We ran G0W0 with spin-orbit coupling on Mg3ZnS4 in Pmn21 and found that its theoretical band gap Eg is 5.09 eV. When Li2BaSiO4 in I-42m (ε_biax = +2% in the (100) plane, all other strains zero) is calculated with GW (G0W0 from HSE06), the theoretical band gap Eg is 7.26 eV. When B19 TiPt in Pmma (+2% biaxial strain in the (001) plane, other dimensions held) is calculated with SCAN+rVV10, the theoretical band gap Eg is 0.00 eV. We ran HSE06 on Mg3(BO3)(CO3)(OH) in C2 and found that its theoretical band gap Eg is 6.52 eV. We ran HSE06 on BrF3 in Cmc21 and found that its theoretical band gap Eg is 4.07 eV. We ran HSE06 on MgB2O4 in C2/c and found that its theoretical band gap Eg is 8.93 eV. We ran sX-LDA on stannite-type Cu2CdSiTe4 ([100] axis strained uniaxially by -2%) and found that its theoretical band gap Eg is 1.27 eV. When AuSb2Xe2F12 in P-1 is calculated with HSE06, the theoretical band gap Eg is 2.13 eV. We ran evGW0@PBEsol on ordered SrCaMg0.5Cd0.5P2 in Cm (uniaxial strain ∥ [100]: +2%, transverse dimensions constant) and found that its theoretical band gap Eg is 2.00 eV. We ran r2SCAN+U on MgCo4(P2O7)4 in P1 and found that its theoretical band gap Eg is 0.07 eV. When MgScRhPt in F-43m is calculated with HSE12s, the theoretical band gap Eg is 0.00 eV. When KHgZnF6 in P-31c is calculated with r²SCAN, the theoretical band gap Eg is 0.00 eV. When Cd2Fe(PO4)2 in P-1 is calculated with HSE06, the theoretical band gap Eg is 3.23 eV. When KIn2CrCl6 in P21/c is calculated with HSE06, the theoretical band gap Eg is 2.33 eV. We ran vdW-DF3-opt1 on Ca2MgRh3 in P63/mmc and found that its theoretical band gap Eg is 0.00 eV. We ran HSE06 on CsLiSe in P4/nmm and found that its theoretical band gap Eg is 3.38 eV. When ordered Cs1.75K0.25TlMnBr3Cl3 in Cm is calculated with HSE06, the theoretical band gap Eg is 0.94 eV. We ran HSE06 on PbSnTe2 in Amm2 and found that its theoretical band gap Eg is 0.58 eV. We ran HSE06 on Na4NiMn3S8 in R-3m and found that its theoretical band gap Eg is 0.00 eV. We ran HSE06 on Ba2PuHfO6 in R-3 and found that its theoretical band gap Eg is 3.76 eV. We ran HSE06 on SbAs in C2/m and found that its theoretical band gap Eg is 0.00 eV. In the lab, SbAs (R3m) shows a band gap of 0 eV (metallic, no gap). We ran MGGAC on Ta3Ag in Cmmm (P = 8 GPa) and found that its theoretical band gap Eg is 0.00 eV. We ran r2SCAN+U+rVV10 on KHgNiCl6 in C2 and found that its theoretical band gap Eg is 0.13 eV. We ran HSE06 on a random mixed crystal of CaIr0.5Pt0.5O3 in Cmcm and found that its theoretical band gap Eg is 1.74 eV. We ran HSE06 on Rb4Sn3Cl10 in I4/mmm and found that its theoretical band gap Eg is 1.49 eV. When BCl in P42/nmc (P = 1.5 GPa) is calculated with DD-RSH-CAM, the theoretical band gap Eg is 5.56 eV. We ran sX-LDA on AlIn2Se3 in P1 (+1.2% uniaxial strain along [010]) and found that its theoretical band gap Eg is 1.35 eV. When Lu3Sb2Se in Immm is calculated with r²SCAN, the theoretical band gap Eg is 0.00 eV. We ran r2SCANh on PbCd3S4 in Cm (ε_biax = +3% in the (100) plane, all other strains zero) and found that its theoretical band gap Eg is 1.81 eV. We ran r²SCAN on MnPt15Zn4 in P4/mmm and found that its theoretical band gap Eg is 0.00 eV. When PbSe2 in Pa-3 is calculated with rev-vdW-DF2, the theoretical band gap Eg is 0.36 eV. When C16H28CuN2O2 in C2/c is calculated with HSE06+D3(BJ) (remark: doubtful: the cells may be in different spin or electronic states, so their differences needn't come from the stated change), the theoretical band gap Eg is 2.89 eV.